{"compound": "thenardite-type Ag2SO4", "method": "revPBE", "E_f [eV/atom]": -0.74, "expt.": "formation enthalpy -716 kJ/mol (298.15 K, evaluated thermochemical table)"}
{"compound": "SrFe2(P2O7)2", "space_group": "P-1, no. 2", "system": "for T = 600 K", "method": "r²SCAN+U", "phononic part of the thermal conductivity [W/m-K]": 1.6, "lattice thermal conductivity κ_pure of isotopically pure material [W/m-K]": 1.6, "lattice thermal conductivity κL for 100 nm grains [W/m-K]": 1.5, "thermal diffusivity due to phonons [mm²/s]": 0.56, "heat capacity at constant volume (Cv) [MJ/(m³ K)]": 2.90, "anharmonic linewidth/frequency (heat-capacity-weighted, %)": 4.9}
{"compound": "Sr2Zn2O2TeSe", "space_group": "P3m1, no. 156", "method": "r²SCAN+SOC", "intrinsic σ/τ along the a axis at 600 K [×10¹⁸ per Ω m s]": 3.6e-05, "intrinsic σ/τ along the a axis at 900 K [×10¹⁸ per Ω m s]": 0.0032, "intrinsic c-axis conductivity normalised by the relaxation time τ at 600 K [×10¹⁸ per Ω m s]": 5.5e-06, "intrinsic c-axis conductivity normalised by the relaxation time τ at 900 K [×10¹⁸ per Ω m s]": 0.00040}
{"compound": "Zn3Ga8", "space_group": "Pm-3m, no. 221", "method": "r²SCAN", "B0 [GPa]": 65}
{"compound": "LaRh2In2B", "space_group": "P4/mmm, no. 123", "system": "cell parameters taken from LaCo2In2B", "method": "LDA", "electronic density of states near the Fermi level (within about 0.2 eV) [states/eV per atom]": 0.866}
{"compound": "Ba2SmInTe5", "space_group": "Cmc2_1, no. 36", "method": "r²SCAN+rVV10", "effective mass of holes in the b direction [m_e]": 0.36, "hole effective mass along [100] [m_e]": 1.5, "hole eff. mass (c direction) [m_e]": 2.0}
{"compound": "ZrCuGa", "space_group": "Imm2, no. 44", "method": "r²SCAN", "single-crystal elastic constant C11 [GPa]": 235, "single-crystal elastic constant C12 [GPa]": 88.4, "single-crystal elastic constant C13 [GPa]": 78.5, "single-crystal elastic constant C22 [GPa]": 192, "single-crystal elastic constant C23 [GPa]": 94.2, "single-crystal elastic constant C33 [GPa]": 240}
{"compound": "LaScZn4", "space_group": "P6/mmm", "method": "r²SCAN with the coupling to phonons", "electronic heat capacity coefficient γel (r2SCAN functional) [mJ/(mol K²)]": 12.29}
{"compound": "Ac2O3", "space_group": "Cmcm, no. 63", "method": "r²SCAN", "ρ [g/cc]": 9.06, "formation energy with respect to competing phases [meV per atom]": 9, "atomization energy per atom [eV/atom]": 6.70, "expt.": "Ac2O3 (P-3m1): density 9.19 g/cm³ (printed as specific gravity)"}
{"compound": "Fe5Ni3", "space_group": "Fmmm, no. 69", "method": "r²SCAN", "interband contribution to ε2 at 0.5 eV": 50, "interband contribution to ε2 at 0.75 eV": 28, "interband contribution to ε2 at 1 eV": 24, "interband contribution to ε2 at 1.25 eV": 24, "interband contribution to ε2 at 1.5 eV": 24, "interband contribution to ε2 at 2 eV": 22}
{"compound": "SnIr2Te6", "space_group": "C2/m, no. 12", "method": "HSE06", "computed band gap [eV]": 0.00}
{"compound": "Cd2HgS2Te", "space_group": "Imm2, no. 44", "system": "biaxially strained by +3% in the (010) plane", "method": "HSE06", "lowest q = 0 optical phonon frequency ν_opt (minus sign if imaginary) [cm-1]": 32.55}
{"compound": "(110)-oriented Fe3O4 surface", "space_group": "Imma, no. 74", "method": "r²SCAN+U", "E_ads(H) on an anion [eV]": -1.09}
{"compound": "Sm3AuO6", "space_group": "P-1", "system": "electrons", "method": "HSE06", "absolute Seebeck coefficient S(T = 900 K) at doping level N = 1e+18 cm⁻³ [μV K⁻¹]": -724, "absolute Seebeck coefficient S(T = 900 K) at doping level N = 1e+19 cm⁻³ [μV K⁻¹]": -526, "absolute Seebeck coefficient S(T = 900 K) at doping level N = 1e+20 cm⁻³ [μV K⁻¹]": -328, "absolute Seebeck coefficient S(T = 900 K) at doping level N = 1e+21 cm⁻³ [μV K⁻¹]": -131}
{"compound": "B1 LaS", "method": "r²SCAN+rVV10", "perceptual lightness L*": 65, "a*": 31, "CIELAB b*": 17, "C*": 36}
{"compound": "Na3Y3HfS8", "space_group": "R-3m, no. 166", "method": "r²SCAN", "single-crystal elastic constant C11 [GPa]": 114, "single-crystal elastic constant C12 [GPa]": 28.0, "single-crystal elastic constant C13 [GPa]": 20.2, "single-crystal elastic constant C33 [GPa]": 56.6, "single-crystal elastic constant C44 [GPa]": 22.0, "single-crystal elastic constant C14 [GPa]": -4.1}
{"compound": "cubic perovskite CsMgF3", "system": "mobile holes (h⁺)", "method": "r²SCAN+SOC", "largest ratio of power factor to scattering time at 300 K [×10¹⁰ W/(m K² s)]": 24, "largest ratio of power factor to scattering time at 600 K [×10¹⁰ W/(m K² s)]": 47, "largest ratio of power factor to scattering time at 900 K [×10¹⁰ W/(m K² s)]": 54}
{"compound": "Mg3Ga3Al", "space_group": "C2/m, no. 12", "method": "r²SCAN", "unscreened intraband plasma energy [eV]": 5.05, "lowest principal unscreened plasma frequency [eV]": 3.86, "lowest plasmon energy [eV]": 13.39, "solar absorptance αs (opaque) [%]": 32, "T_vis of a 10 nm film [%]": 9, "spectral width of the indefinite-permittivity range [eV]": 0.00}
{"compound": "L12 TiPd3", "space_group": "Pm-3m, no. 221", "method": "r²SCAN", "plasma energy [eV]": 2.63, "root-mean-square Fermi velocity [×10⁵ m/s]": 3.58, "ρ0λ product [×10⁻¹⁶ Ω m²]": 32.0}
{"compound": "GdTcSi", "space_group": "P4/nmm, no. 129", "method": "r²SCAN", "Si 3p electron count per atom (filled states)": 2.8, "band center ε_3p − EF of occupied Si states [eV]": -3.14}
{"compound": "Heusler TiCo2Al", "system": "+3% strain applied along the [001] axis", "method": "GGA-PBEsol", "volume per atom [Å3/atom]": 12.0}
{"compound": "zirconium-oxygen glass (33.3 at.% Zr and 66.7 at.% O)", "system": "vacancy on the oxygen site (V_{O}), site-to-site average", "method": "HSE06", "remark": "this method failed its lab check; a learned potential made the glass", "(+2/+1) CTL above the VBM [eV]": 4.25, "(+2/+1) CTL below the CBM [eV]": 0.96, "(+1/0) CTL above the VBM [eV]": 4.36, "(+1/0) CTL below the CBM [eV]": 0.85, "(0/-1) CTL above the VBM [eV]": 4.63, "(0/-1) CTL below the CBM [eV]": 0.58}
{"compound": "(111)-oriented GaSi23 surface", "space_group": "Pm-3n, no. 223", "method": "r²SCAN", "remark": "on the Si side of (111), nearest to Si", "DFT-r2SCAN reaction barrier for H2 dissociation starting from the free molecule and clean surface [eV]": 0.07, "DFT-r2SCAN transition-state energy for bond cleavage in H2 [eV]": 0.07}
{"compound": "Ga4BP5", "space_group": "I-4", "method": "GGA-PBEsol", "lowest q = 0 optical phonon frequency ν_opt (minus sign if imaginary) [cm-1]": 123.7, "direction-averaged optical dielectric constant": 11.03, "isotropic average of the lattice thermal conductivity tensor at 300 K [W/m-K]": 38.27, "in-plane (⊥ c) lattice thermal conductivity at 300 K [W/m-K]": 38.57, "phonon thermal conductivity along the c-axis at 300 K [W/m-K]": 37.68, "Tr(κL)/3 at 300 K with zero isotopic mass variance [W/m-K]": 39.89}
{"compound": "tantalum-oxygen glass (28.6 at.% Ta and 71.4 at.% O)", "system": "tin dopant on a tantalum site (Sn_{Ta}), site-to-site average", "method": "HSE06", "remark": "this method missed its lab check; a learned potential made the glass; only 3 of 6 sites gave a value", "-2 → -3 charge transition level above the valence band top, atoms fixed in the relaxed structure of charge state -2 [eV]": 4.83, "vertical (Franck–Condon) -2 → -3 transition level below the CBM [eV]": 0.10}
{"compound": "(11-20)-oriented MoGe2 surface", "space_group": "P6_222, no. 180", "system": "film thickness 8.8 Å", "method": "r²SCAN", "work function [eV]": 4.34}
{"compound": "CrIr5", "space_group": "Cmmm, no. 65", "method": "HSE06", "electronic density of states near the Fermi level (within about 0.4 eV) [states/eV per atom]": 0.611, "electron spin polarization in an energy window around EF [%]": 22.17, "max. atomic spin moment ms [μ_B]": 2.983}
{"compound": "crystalline AlMo/amorphous HfO2 gate stack, with 7 interfacial O atoms per nm²", "method": "r²SCAN with HSE06 band edges", "remark": "a learned potential made the glass; doubtful", "Schottky barrier Φp [eV]": 4.041}
{"compound": "NiAu3", "space_group": "C2/m, no. 12", "method": "r²SCAN", "electronic density of states near the Fermi level (within about 0.4 eV) [states/eV per atom]": 0.831, "highest zone-center phonon frequency of the computed cell [cm-1]": 238.0}
{"compound": "KLiHgTe2", "space_group": "I-4m2, no. 119", "method": "r²SCAN+rVV10", "electron eff. mass (ab plane) [m_e]": 0.18, "conduction-band effective mass along c [m_e]": 0.11}
{"compound": "B2 FeCo", "space_group": "Pm-3m, no. 221", "method": "r²SCAN", "αV/3 at 300 K [10⁻⁶/K]": 8.0, "mean coefficient of linear thermal expansion from 300 to 1000 K [10⁻⁶/K]": 8.5, "coefficient of thermal expansion at 300 K in the full quasiharmonic approximation [10⁻⁶/K]": 8.3, "thermal expansivity due to electrons [10⁻⁶/K]": -0.1, "average Gruneisen parameter at 300 K": 1.43, "(∂P/∂T)_V at 300 K [MPa/K]": 4.7}
{"compound": "C14H11LiO4", "space_group": "P-1, no. 2", "system": "chlorine dopant on an oxygen site (Cl_{O}), Wyckoff site 2i, x = 0.34, y = 0.28, z = 0.1", "method": "r²SCAN+rVV10 with HSE06 band edges", "(+1/0) CTL above the VBM [eV]": 2.69, "(+1/0) CTL below the CBM [eV]": 1.75, "(0/-1) CTL above the VBM [eV]": 4.32, "(0/-1) CTL below the CBM [eV]": 0.12}